Simulation summary

DFT (r2SCAN) predicts that F1 Np1 O1 (Pmmn, #59) has a distance to the next valence band of its spin of 0.00 eV. r²SCAN+U gives Ba1 F8 Li1 Np1 (P1, #1) an energy above hull of 9 meV/atom and a density of 5.14 g/cm³. DFT (r2SCAN) gives As1 O4 Sc1 (Cmcm, #63) a mean electron mass of 0.86 electron masses. r²SCAN+rVV10 with HSE06 band edges predicts that Ga on Ge's site in orthorhombic GeS2 (Fdd2) (site 8a at 0 0 0) (remark: further charges may be stable) has an emission width at 300 K (electron capture at charge 0) of 0.52 eV. DFT (PBEsol) gives a (010)-oriented Ag1 Hf1 Sc1 surface (Pnma, #62) (9.5 Å thick layer) a density of states within about 0.2 eV of the Fermi level of 1.104 states/eV per atom. r²SCAN+rVV10 predicts that Hg1 Mg1 Se4 Zn2 (I4̄2m, #121) has a mean Bader basin volume (Mg) of 6.7 Å³, a mean Bader basin volume (Hg) of 26.4 Å³, a mean Bader basin volume (Zn) of 14.8 Å³ and a mean Bader basin volume (Se) of 33.9 Å³. r²SCAN+SOC predicts that electrons in BaSrSn (Pnma) (remark: The undoped crystal's own electrons and holes change the coefficient by 10 μV/K or more up to 10¹⁹ per cm³ at 600 K and up to 10²⁰ at 900 K, and the second set's often at heavier doping and lower temperature too. Those values hang on the gap, and on giving electrons and holes the same relaxation time. r2SCAN usually makes a gap too narrow. HSE06 gives these bands a gap of 0.33 eV) has a Seebeck coefficient at 600 K (doping 1e+18 per cm³) of -148 μV/K, a Seebeck coefficient at 600 K (doping 1e+19 per cm³) of -307 μV/K, a Seebeck coefficient at 600 K (doping 1e+20 per cm³) of -172 μV/K and a Seebeck coefficient at 600 K (doping 1e+21 per cm³) of -72 μV/K. DFT (r2SCAN) predicts that Mg2 Pb2 Se1 Te3 (P4̄m2, #115) has a lowest optical phonon at the zone centre (negative if imaginary) of -27.34 cm⁻¹. r²SCAN with the coupling to phonons predicts that Ga5 Pt3 Sc2 (Cmc2₁, #36) has a Sommerfeld coefficient γ in r2SCAN of 14.63 mJ/(mol K²). DFT (r2SCAN) gives Cs1 I3 K2 (P3̄m1, #164) (remark: without LO-TO splitting) a top optical phonon of 125 cm⁻¹. DFT (r2SCAN) predicts that the (11-20) surface of Ag2PdO3 (P63cm) has a surface energy of 0.82 J/m². r²SCAN+U gives tetragonal CeVO₄ (I4₁/amd, #141) an energy of formation of -3.18 eV per atom. DFT (PBEsol) gives In1 Nb3 (P4/mmm, #123) a volume of 18.3 Å³ per atom. As measured, In1 Nb3 (Pm-3n) has a volume of 18.64 Å³/atom (diffraction). DFT (r2SCAN) gives S1 Zn1 (P3m1, #156) a powder d of 6.94 pm/V, a largest d with pump and harmonic polarised alike of 11.5 pm/V and a Miller ratio of 0.080 pm/V. r²SCAN with HSE06 band edges gives the interface between ZrGa₂ and O-terminated diamond(111) (remark: this method failed its lab check) an electron barrier of 4.39 eV and a hole barrier of 0.91 eV. HSE06+SOC gives the interface of In₀.₂₅Al₀.₄₃₇₅Ga₀.₃₁₂₅Sb with In₀.₃₇₅Al₀.₆₂₅As₀.₁₂₅Sb₀.₈₇₅ on a (001) GaSb substrate an electron barrier from the first layer into the second of 0.041 eV, a hole barrier from the first layer into the second of 0.142 eV, a theoretical first layer's gap of 1.046 eV and a theoretical second layer's gap of 1.230 eV. r²SCAN with HSE06 band edges predicts that hydrogen at an interstitial site in Hg1 Na2 O2 (I4/mmm, #139) (in the growth limit that most favours this defect) (remark: further charges may be stable) has a formation energy with Fermi level at valence band top (charge +1) of -0.75 eV and a formation energy with Fermi level at valence band top (charge -1) of 4.06 eV. DFT (r2SCAN) predicts that Ag1 Pd4 Sr1 (F4̄3m, #216) has a field gradient Vzz (Sr) of 0.00 ×10²¹ V/m², a field gradient Vzz (Pd) of -5.05 ×10²¹ V/m², a field gradient's asymmetry (Pd) of 0.00, a quadrupole coupling size (Pd) of 80.6 MHz, a highest NQR line (Pd) of 24.2 MHz and a field gradient Vzz (Ag) of 0.00 ×10²¹ V/m². DFT (r2SCAN) predicts that Al1 Fe2 Y6 (Immm, #71) has a states at the Fermi level per eV per atom of its element (Y 4d) of 0.68, a states at the Fermi level per eV per atom of its element (Fe 3d) of 0.56 and a states at the Fermi level per eV per atom of its element (Al 3p) of 0.29. r²SCAN+rVV10 with HSE06 band edges gives Pnma GeS(100) on P21/c Bi2O3(010) a valence offset (film less substrate) of 1.95 eV. DFT (PBEsol) gives Ag1 As2 Ge1 P1 Si1 (P1, #1) a density of states within about 0.4 eV of the Fermi level of 0.192 states/eV per atom, a highest zone-centre vibration of the computed cell of 392.6 cm⁻¹ and an energy of mixing from AgGeSiP3 and AgGeSiAs3 in the Cm structure of 8.224 meV/atom. hybrid DFT (HSE06) predicts that Cd1 Te2 Zn1 (R3m, #160) has an electronic permittivity of 7.24, a refractive index of 2.69, a birefringence of 0.018, a reflectance below the gap of 0.210 and an electronic polarisability of 20.2 Å³ per formula unit. r²SCAN+U predicts that Al7 Ca4 Cr2 O24 Si1 Y2 (P1, #1) has an energy above hull of 49 meV/atom and a density of 3.98 g/cm³. PBEsol+U predicts that ordered Mg₀.₂₅Zn₀.₇₅O (Pm, #6) has a volume of 11.3 Å³ per atom. PBEsol+DMFT predicts that B2 Mn5 Si1 (I4/mcm, #140) has a theoretical band gap of 0.00 eV. As measured, it has a band gap of 0 eV (metallic, no gap). DFT (r2SCAN) gives Ga1 Mo4 Se8 (Imm2, #44) an energy of formation of -0.70 eV per atom. DFT (r2SCAN) gives Ca1 Ga2 S4 (Cccm, #66) an elastic constant (C44) of 13.7 GPa, an elastic constant (C55) of 25.1 GPa and an elastic constant (C66) of 28.6 GPa. r²SCAN+SOC gives C2 N3 Nb4 Ta1 (P6̄m2, #187) a volume of 11.1 Å³ per atom. DFT (PBEsol) gives V6PtCd (Pm-3) a shear modulus (Hill average) of 88.24 GPa, a Young's modulus (Hill average) of 231.1 GPa, an elastic constant C11 of 366.5 GPa, an elastic constant C12 of 119.8 GPa, an elastic constant C44 of 70.33 GPa and a Poisson's ratio (Hill average) of 0.309. DFT (r2SCAN) predicts that Au1 Nb1 Ti2 (P4/mmm, #123) has a states at the Fermi level per eV per atom of its element (Ti 3d) of 1.07, a states at the Fermi level per eV per atom of its element (Nb 4d) of 1.33 and a states at the Fermi level per eV per atom of its element (Au 5d) of 0.22. DFT (r2SCAN) gives the (100) surface of Ti10Al3Sb3 (Fmm2) a surface energy of 1.71 J/m². r²SCAN+SOC predicts that C₇H₂F₄N₂O (P2₁/c, #14) has a valence spin splitting of 0.00 meV, a valence spin splitting coefficient α of 0.00 eV Å, a conduction spin splitting of 0.00 meV and a conduction spin splitting coefficient α of 0.00 eV Å.